Calculated properties

With DFT (r2SCAN), we obtain for BaAg₂In₂ (space group I4/mmm) an absorption of a small sphere in water (400 to 700 nm) of 25 μm²/μm³ and an absorption of a small sphere in water (700 to 1350 nm) of 4.4 μm²/μm³.

With SevenNet-0 (machine-learned potential), we obtain for CsLiTeCl₆ (space group P312) a formation energy of -1.31 eV/atom.

With DFT (r2SCAN), we obtain for Sc5TiN6 (space group C2/m) an elastic constant (C46) of -6.3 GPa.

Calculations on neodymium sulfate (space group C2/c) with DFT (r2SCAN) (remark: without LO-TO splitting) yield a highest zone-center phonon frequency of 1292 cm-1.

With hybrid DFT (HSE06), we obtain for Cl on O's site in Ga4TiO8 (space group C2/m) (site 4i at 0.44 0 0.08) (remark: further charges may be stable) a transition level above valence band (+1/0) of 3.63 eV and a transition level below conduction band (+1/0) of 0.64 eV.

With PBEsol+DMFT, we obtain for VS₂H (space group R3m) (keeping the NbS₂H lattice) a largest lasting moment of a d shell in the paramagnet of 0.034 μB and a largest instantaneous moment of a d shell of 1.745 μB.

With DFT (r2SCAN), we obtain for the (110) surface of SrPd3O4 (space group Pm-3n) (ending in Pd over PdO2) a work function of 4.40 eV.

Calculations on RaSeCl (space group Immm) with hybrid DFT (HSE06) yield a calculated least direct gap of 2.65 eV, a calculated band gap with spin-orbit coupling of 2.06 eV and a calculated least direct gap with spin-orbit coupling of 2.58 eV.

Calculations on stishovite (silica) with DFT (r2SCAN) yield a calculated band gap of 6.51 eV. As measured, SiO2 (P42/mnm) has an optical gap of 8.75 eV (single crystal, 290 K, optical absorption threshold).

Calculations on the Hᵢ defect in TiTa₃Al₈ (space group P4/mmm) with DFT (r2SCAN) yield a binding energy of one added H atom of 0.78 eV, a volume that one added H atom takes up of 1.1 Å³ and a change of the cell's net moment with one H atom added of 0.20 μB.

Calculations on Ta2RhTe6 (space group C2/m) with r2SCAN+rVV10 yield a calculated layer band gap of 0.00 eV.

With r2SCAN+rVV10, we obtain for CsCdRuBr₆ (space group C2) an energy above hull of 70 meV/atom, a cohesive energy of 2.91 eV/atom and a density of 4.23 g/cm³.